First-principles data

When Li$_3$Pt$_3$H$_4$ in Pmmm is calculated with r2SCAN, the line resistivity at 8 nm linewidth and 300 K (square cross-section, r2SCAN) is 5.0 μΩ-cm.

When Mg2Ni5O8 in Immm is calculated with r2SCAN+U, the volume is 9.4 A^3/atom.

We ran PBEsol, from the optical spectrum on Li$_6$Cu$_4$P$_5$ in I$\bar{4}$ (wavelength: 633, thickness: 10) and found that its intraband plasma frequency is 4.08 eV.

We ran VASP (PBEsol with hybrid band edges) on ZnTe–10% CdTe solid solution with 10^17.3 cm⁻³ Li doping, grown at 800 °C (anion share 1) and found that its base-10 logarithm of the hole concentration per cm³ is 17.41, its decimal logarithm of the compensation charge density in cm⁻³ is 15.63, its log₁₀(solubility/cm⁻³) is 20.73 and its chemical-potential supersaturation is -0.740 eV.

We ran r2SCAN on lanthanum oxybromide in P4/nmm and found that its volume is 21.8 A^3/atom. Measurements on it find a volume of 21.31 Å³/atom (diffraction).

When a thin (100)-oriented layer of NbV (thickness ≈ 8 Å, W substituted for the outermost V) is calculated with LDA (remark: doubtful), the computed bandgap is 0.00 eV.

When Cd$_2$OF$_2$ in P$\bar{4}$m2 is calculated with rev-vdW-DF2, the net spin moment is 0.00 μB per atom.

When MgGa$_2$SiN$_4$ in Cmc2$_1$ is calculated with PBE, the density ρ is 4.56 g cm⁻³, the E$_{compound}$ − E$_{competing}$ phases is 43 meV per atom and the cohesive energy is 4.81 eV per atom.